DFT results

formula	space group	system	experiment	theory	remark	result
Sr2MgZn4Ge3	P-4m2	-	-	r2SCAN meta-GGA	-	mean interband ε″ (800–2500 nm) 17
BaMgMnF$_{7}$	P2$_{1}$/c	(010) facet, top layer F, then F (out of 3 F), 2 F (out of 3 F) and Mg	-	r2SCAN+U	-	directionally averaged tensile surface stress 0.4 N/m
CsSeS	P-1	-	-	r2SCAN+SOC	-	r2SCAN gap with SOC 0.95 eV
Ti$_{4}$FeIr	P4/mmm	-	-	r2SCAN meta-GGA	-	calculated VBM–CBM gap 0.00 eV
film of Sc on AlGaN$_{2}$(000-1)	-	-	-	r2SCAN meta-GGA	-	interface energy per unit area -3.72 J m⁻²
LaAu5S4	P-1	-	-	r2SCAN meta-GGA	-	highest polar LO phonon frequency 355 1/cm
gamma′-Ni$_{3}$Al	-	-	ordered moment 0.075 μB (cubic Cu3Au type (L1_2), for Ni, magnetisation)	optB88-vdW	-	electronic density of states near the Fermi level (within about 0.4 eV) 0.939 states/eV per atom; DOS spin polarization near E$_{F}$ -22.44 %; maximum atom-resolved spin moment 0.236 μ_B
MgAs$_{2}$O$_{6}$	P6$_{3}$/mcm	-	-	HSE06 hybrid DFT	-	calculated VBM–CBM gap 5.14 eV
CuAuTe$_{2}$	C2/m	-	-	r2SCAN+rVV10	-	Cu 3d PDOS per atom integrated over occupied states 9.7; mean energy of the filled copper 3d states measured from the Fermi level -3.18 eV; Au 5d PDOS per atom integrated over occupied states 9.6; mean energy of the filled gold 5d states measured from the Fermi level -4.15 eV; Te 5s PDOS per atom integrated over occupied states 1.9; mean energy of the filled tellurium 5s states measured from the Fermi level -11.75 eV
NaGdO$_{2}$	I4$_{1}$/amd	-	-	HSE06 hybrid DFT	-	calculated direct gap E$_{g}$^dir 5.47 eV; calculated E$_{g}$^SOC 5.39 eV
Mg$_{2}$HgZnS$_{4}$	I-42m	-	-	WC	-	calculated VBM–CBM gap 1.83 eV
LuCuZnAs$_{2}$	P2/m	(11-1) facet	-	r2SCAN meta-GGA	-	surface energy γ 0.54 J m⁻²
CrTiSnO$_{6}$	P4$_{2}$nm	-	-	r2SCAN+U	-	Cr 3d PDOS per atom integrated over occupied states 3.9; chromium 3d band centre (filled states only, valence band top at zero) -3.13 eV; Ti 3d PDOS per atom integrated over occupied states 1.8; titanium 3d band centre (filled states only, valence band top at zero) -3.78 eV; Sn 5s PDOS per atom integrated over occupied states 0.6; tin 5s band centre (filled states only, valence band top at zero) -7.00 eV
BaMnVF7	C2/c	-	-	r2SCAN+U	-	depth of the opposite-spin VBM below the overall VBM 2.77 eV; width of the fully spin-polarized energy window above the CBM 1.26 eV
SrScPt$_{2}$In	I-4m2	-	-	r2SCAN meta-GGA	-	N_4d(E$_{F}$) of Sr in states/(eV·Sr atom) 0.45; N_3d(E$_{F}$) of Sc in states/(eV·Sc atom) 0.75; N_5d(E$_{F}$) of Pt in states/(eV·Pt atom) 0.20; N_5s(E$_{F}$) of In in states/(eV·In atom) 0.055; N_5p(E$_{F}$) of In in states/(eV·In atom) 0.64
Pb$_{4}$CdTe$_{5}$	P-6m2	-	-	HSE06 hybrid DFT	-	calculated VBM–CBM gap 0.43 eV
HgZn$_{3}$STe$_{3}$	R3m	+0.75% biaxial strain in the (0001) plane	-	DFT (PBEsol)	-	volume per atom 27.5 Å3/atom
Sr2CaWO6	Fm-3m	-	-	r2SCAN meta-GGA	-	enthalpy of formation -2.99 eV per atom
half-Heusler MgCuSb	F-43m	electrons	-	HSE06+SOC	-	maximum power factor divided by relaxation time at room temperature 1.2 ×10¹⁰ W/(m K² s); maximum power factor divided by relaxation time at 600 K 4.8 ×10¹⁰ W/(m K² s); maximum power factor divided by relaxation time at 900 K 10 ×10¹⁰ W/(m K² s)
GaSn$_{2}$Sb	I-42d	-	-	Boltzmann equation in r2SCAN+rVV10	without scattering by electrons; metallic, and in good metals electrons carry most of the heat; the lattice part leaves out scattering by electrons, so may be too high	lattice thermal conductivity anisotropy ratio κ$_{max}$/κ$_{min}$ at room temperature (BTE, r2SCAN) 1.08; smallest principal value of the lattice thermal conductivity tensor at room temperature from the Boltzmann transport equation with r²SCAN 11.63 W/m-K; lattice thermal conductivity (κ$_{xx}$ + κ$_{yy}$ + κ$_{zz}$)/3 at room temperature (r2SCAN, BTE) 12.26 W/m-K
In$_{3}$AlP$_{3}$Sb	Cm	-	-	r2SCAN meta-GGA	-	lowest zone-center optical phonon frequency (negative if imaginary) 40.47 1/cm
PbZn(SeO$_{4}$)$_{2}$	R-3	-	-	r2SCAN shifted to the HSE06 gap	-	ordinary refractive index at 589 nm 1.99; refractive index n in the crystallographic c direction at λ = 589 nm 1.93
ZnBeSi2N4	I-4	Al on Si's site, site 2d at 0 0.5 0.75	-	r2SCAN with HSE06 band edges	further charges may be stable	trap level E$_{t}$ − E$_{v}$ (0/1-) 0.89 eV; trap depth E$_{c}$ − E$_{t}$ (0/1-) 3.89 eV
AlICl$_{6}$	P2$_{1}$	beryllium replacing aluminum, in equilibrium with the phases into which the crystal would decompose	-	r2SCAN+rVV10 with HSE06 band edges	further charges may be stable	formation energy E$_{f}$ of the defect with charge 0 for a Fermi level at the top of the valence band 0.18 eV; formation energy E$_{f}$ of the defect with charge -1 for a Fermi level at the top of the valence band 1.93 eV